r²SCAN+rVV10 predicts that Bi4Mg2Sr3 (space group No. 12) has a hull distance of 25 meV/atom, a cohesive energy of 3.03 eV atom⁻¹, a DOS at EF of 0.17 per eV per atom, a Sommerfeld parameter γ from the bare DOS at EF of 3.69 mJ/(mol K²), a ρ of 6.35 g cm⁻³ and a formation energy E_f calculated with spin–orbit coupling (SOC) of -0.837 eV atom⁻¹.

DFT (r2SCAN) predicts that Fe3Ge4 (space group No. 12) has a hull distance of 89 meV/atom, a cohesive energy of 4.17 eV atom⁻¹, a DOS at EF of 0.37 per eV per atom, a Sommerfeld parameter γ from the bare DOS at EF of 6.09 mJ/(mol K²) and a ρ of 7.30 g cm⁻³.

DFT (r2SCAN) predicts that ScCoRh2B (space group P4/mmm) has a hull distance of 51 meV/atom, a cohesive energy of 5.81 eV atom⁻¹, a DOS at EF of 0.28 per eV per atom, a Sommerfeld parameter γ from the bare DOS at EF of 3.30 mJ/(mol K²) and a ρ of 8.18 g cm⁻³.

DFT (r2SCAN) gives Sc5NCl8 (space group No. 12) a hull distance of 1 meV/atom, a cohesive energy of 4.76 eV atom⁻¹, a DOS at EF of 0.28 per eV per atom, a Sommerfeld parameter γ from the bare DOS at EF of 9.2 mJ/(mol K²) and a ρ of 3.00 g cm⁻³.

DFT (r2SCAN) gives Sr3Pd3Si (space group C2/m) a hull distance of 36 meV/atom, a cohesive energy of 3.86 eV atom⁻¹, a DOS at EF of 0.40 per eV per atom, a Sommerfeld parameter γ from the bare DOS at EF of 6.65 mJ/(mol K²) and a ρ of 5.61 g cm⁻³.

DFT (r2SCAN) gives BiFe6Sc12 (space group No. 204) a hull distance of 99 meV/atom, a cohesive energy of 4.22 eV atom⁻¹, a DOS at EF of 0.94 per eV per atom, a Sommerfeld parameter γ from the bare DOS at EF of 42.2 mJ/(mol K²), a ρ of 4.73 g cm⁻³ and a formation energy E_f calculated with spin–orbit coupling (SOC) of -0.078 eV atom⁻¹.

DFT (r2SCAN) predicts that Al8Ni4Mg (space group No. 139) has a hull distance of 42 meV/atom, a cohesive energy of 4.23 eV atom⁻¹, a DOS at EF of 0.33 per eV per atom, a Sommerfeld parameter γ from the bare DOS at EF of 10.0 mJ/(mol K²) and a ρ of 4.39 g cm⁻³.

DFT (r2SCAN) gives Mg3NbIr4 (space group P4/mmm) a hull distance of 0.0 meV/atom, a cohesive energy of 5.57 eV atom⁻¹, a DOS at EF of 0.24 per eV per atom, a Sommerfeld parameter γ from the bare DOS at EF of 4.48 mJ/(mol K²), a ρ of 12.92 g cm⁻³ and a formation energy E_f calculated with spin–orbit coupling (SOC) of -0.546 eV atom⁻¹.

DFT (r2SCAN) predicts that SnPd6Ca2 (space group No. 164) has a hull distance of 60 meV/atom, a cohesive energy of 4.17 eV atom⁻¹, a DOS at EF of 0.32 per eV per atom, a Sommerfeld parameter γ from the bare DOS at EF of 6.75 mJ/(mol K²), a ρ of 8.15 g cm⁻³ and a formation energy E_f calculated with spin–orbit coupling (SOC) of -0.604 eV atom⁻¹.

DFT (r2SCAN) gives HfPdCu4 (space group F-43m) a hull distance of 0.0 meV/atom, a cohesive energy of 4.67 eV atom⁻¹, a DOS at EF of 0.37 per eV per atom, a Sommerfeld parameter γ from the bare DOS at EF of 5.22 mJ/(mol K²), a ρ of 11.22 g cm⁻³ and a formation energy E_f calculated with spin–orbit coupling (SOC) of -0.333 eV atom⁻¹.

DFT (r2SCAN) predicts that Al12RhSc4 (space group No. 229) has a hull distance of 44 meV/atom, a cohesive energy of 4.35 eV atom⁻¹, a DOS at EF of 0.31 per eV per atom, a Sommerfeld parameter γ from the bare DOS at EF of 12.6 mJ/(mol K²) and a ρ of 3.45 g cm⁻³.

DFT (r2SCAN) gives Mn3Si (space group No. 59) a hull distance of 53 meV/atom, a cohesive energy of 3.82 eV atom⁻¹, a DOS at EF of 0.49 per eV per atom, a Sommerfeld parameter γ from the bare DOS at EF of 4.56 mJ/(mol K²) and a ρ of 6.43 g cm⁻³. Experiment gives Mn3Si (Fm-3m) a Sommerfeld coefficient of 68.8 mJ/(mol K²) (roughly, at low temperatures, from the heat capacity, on a polycrystal). Experiment gives Mn3Si (β) a density of 6.6 g/cm³ (high-temperature form).

DFT (r2SCAN) predicts that AuPtY2 (space group No. 11) has a hull distance of 0.0 meV/atom, a cohesive energy of 5.50 eV atom⁻¹, a DOS at EF of 0.57 per eV per atom, a Sommerfeld parameter γ from the bare DOS at EF of 5.36 mJ/(mol K²), a ρ of 10.31 g cm⁻³ and a formation energy E_f calculated with spin–orbit coupling (SOC) of -1.167 eV atom⁻¹.

DFT (r2SCAN) predicts that NbZrLi4Te2O12 (space group No. 1) has a hull distance of 61 meV/atom, a cohesive energy of 5.02 eV atom⁻¹, a DOS at EF of 0.12 per eV per atom, a Sommerfeld parameter γ from the bare DOS at EF of 5.6 mJ/(mol K²), a ρ of 5.11 g cm⁻³ and a formation energy E_f calculated with spin–orbit coupling (SOC) of -2.156 eV atom⁻¹.

DFT (r2SCAN) gives In2Sr4Ba (space group No. 166) a hull distance of 32 meV/atom, a cohesive energy of 2.36 eV atom⁻¹, a DOS at EF of 0.17 per eV per atom, a Sommerfeld parameter γ from the bare DOS at EF of 2.87 mJ/(mol K²) and a ρ of 4.08 g cm⁻³.

DFT (r2SCAN) gives CoFeCrGe (space group No. 44) a hull distance of 166 meV/atom, a cohesive energy of 4.14 eV atom⁻¹, a DOS at EF of 0.39 per eV per atom, a Sommerfeld parameter γ from the bare DOS at EF of 3.68 mJ/(mol K²) and a ρ of 8.43 g cm⁻³.

DFT (r2SCAN) predicts that LaTiPt2Al (space group I-4m2) has a hull distance of 7 meV/atom, a cohesive energy of 5.81 eV atom⁻¹, a DOS at EF of 0.94 per eV per atom, a Sommerfeld parameter γ from the bare DOS at EF of 11.05 mJ/(mol K²), a ρ of 9.99 g cm⁻³ and a formation energy E_f calculated with spin–orbit coupling (SOC) of -1.099 eV atom⁻¹.

DFT (r2SCAN) predicts that GaAuTi4N2 (space group No. 187) has a hull distance of 18 meV/atom, a cohesive energy of 5.60 eV atom⁻¹, a DOS at EF of 0.52 per eV per atom, a Sommerfeld parameter γ from the bare DOS at EF of 9.84 mJ/(mol K²), a ρ of 7.69 g cm⁻³ and a formation energy E_f calculated with spin–orbit coupling (SOC) of -1.283 eV atom⁻¹.

r²SCAN+rVV10 predicts that AuLaSb2 (space group No. 129) has a hull distance of 30 meV/atom, a cohesive energy of 4.28 eV atom⁻¹, a DOS at EF of 0.24 per eV per atom, a Sommerfeld parameter γ from the bare DOS at EF of 2.28 mJ/(mol K²), a ρ of 9.23 g cm⁻³ and a formation energy E_f calculated with spin–orbit coupling (SOC) of -0.876 eV atom⁻¹.

r²SCAN+U gives Li2NiP2O8 (space group No. 8) a hull distance of 167 meV/atom, a DOS at EF of 0.25 per eV per atom, a Sommerfeld parameter γ from the bare DOS at EF of 7.7 mJ/(mol K²) and a ρ of 3.20 g cm⁻³.

DFT (r2SCAN) predicts that Rh2NiSe4 (space group No. 12) has a hull distance of 49 meV/atom, a cohesive energy of 4.10 eV atom⁻¹, a DOS at EF of 0.31 per eV per atom, a Sommerfeld parameter γ from the bare DOS at EF of 5.18 mJ/(mol K²) and a ρ of 7.48 g cm⁻³.

DFT (r2SCAN) gives Al3GaY2 (space group No. 25) a hull distance of 35 meV/atom, a cohesive energy of 4.24 eV atom⁻¹, a DOS at EF of 0.38 per eV per atom, a Sommerfeld parameter γ from the bare DOS at EF of 5.34 mJ/(mol K²) and a ρ of 4.37 g cm⁻³.

DFT (r2SCAN) predicts that Zr3SrN4 (space group No. 166) has a hull distance of 8 meV/atom, a cohesive energy of 6.51 eV atom⁻¹, a DOS at EF of 0.21 per eV per atom, a Sommerfeld parameter γ from the bare DOS at EF of 4.00 mJ/(mol K²) and a ρ of 6.55 g cm⁻³.

DFT (r2SCAN) predicts that CuIrCoTa (space group No. 216) has a hull distance of 66 meV/atom, a cohesive energy of 6.18 eV atom⁻¹, a DOS at EF of 0.41 per eV per atom, a Sommerfeld parameter γ from the bare DOS at EF of 3.88 mJ/(mol K²), a ρ of 15.02 g cm⁻³ and a formation energy E_f calculated with spin–orbit coupling (SOC) of -0.263 eV atom⁻¹.

r²SCAN+rVV10 predicts that SnAuAg2Te4 (space group No. 121) has a hull distance of 75 meV/atom, a cohesive energy of 3.02 eV atom⁻¹, a DOS at EF of 0.46 per eV per atom, a Sommerfeld parameter γ from the bare DOS at EF of 8.72 mJ/(mol K²), a ρ of 6.80 g cm⁻³ and a formation energy E_f calculated with spin–orbit coupling (SOC) of -0.067 eV atom⁻¹.

DFT (r2SCAN) gives Nd3NiGa10 (space group Pmmm) a hull distance of 0.0 meV/atom, a DOS at EF of 0.24 per eV per atom, a Sommerfeld parameter γ from the bare DOS at EF of 8.0 mJ/(mol K²) and a ρ of 7.21 g cm⁻³.

r²SCAN+rVV10 predicts that PaHg2Br5 (space group No. 139) has a hull distance of 94 meV/atom, a cohesive energy of 3.05 eV atom⁻¹, a DOS at EF of 0.62 per eV per atom, a Sommerfeld parameter γ from the bare DOS at EF of 11.68 mJ/(mol K²), a ρ of 5.84 g cm⁻³ and a formation energy E_f calculated with spin–orbit coupling (SOC) of -1.079 eV atom⁻¹.

DFT (r2SCAN) predicts that LaNiSn3 (space group I4mm) has a hull distance of 61 meV/atom, a cohesive energy of 4.20 eV atom⁻¹, a DOS at EF of 0.26 per eV per atom, a Sommerfeld parameter γ from the bare DOS at EF of 3.10 mJ/(mol K²), a ρ of 7.64 g cm⁻³ and a formation energy E_f calculated with spin–orbit coupling (SOC) of -0.524 eV atom⁻¹.

DFT (r2SCAN) gives IrB (space group No. 187) a hull distance of 46 meV/atom, a cohesive energy of 6.87 eV atom⁻¹, a DOS at EF of 0.41 per eV per atom, a Sommerfeld parameter γ from the bare DOS at EF of 1.92 mJ/(mol K²), a ρ of 15.67 g cm⁻³ and a formation energy E_f calculated with spin–orbit coupling (SOC) of -0.195 eV atom⁻¹.

DFT (r2SCAN) predicts that VPt6Sn (space group P4/mmm) has a hull distance of 3 meV/atom, a cohesive energy of 5.71 eV atom⁻¹, a DOS at EF of 0.50 per eV per atom, a Sommerfeld parameter γ from the bare DOS at EF of 9.36 mJ/(mol K²), a ρ of 17.87 g cm⁻³ and a formation energy E_f calculated with spin–orbit coupling (SOC) of -0.428 eV atom⁻¹.

DFT (r2SCAN) predicts that AlY5Si5 (space group No. 63) has a hull distance of 5 meV/atom, a cohesive energy of 5.16 eV atom⁻¹, a DOS at EF of 0.48 per eV per atom, a Sommerfeld parameter γ from the bare DOS at EF of 12.3 mJ/(mol K²) and a ρ of 4.37 g cm⁻³.

DFT (r2SCAN) predicts that LaFeNiP2 (space group I-4m2) has a hull distance of 0.0 meV/atom, a cohesive energy of 5.02 eV atom⁻¹, a DOS at EF of 0.57 per eV per atom, a Sommerfeld parameter γ from the bare DOS at EF of 6.75 mJ/(mol K²) and a ρ of 6.35 g cm⁻³.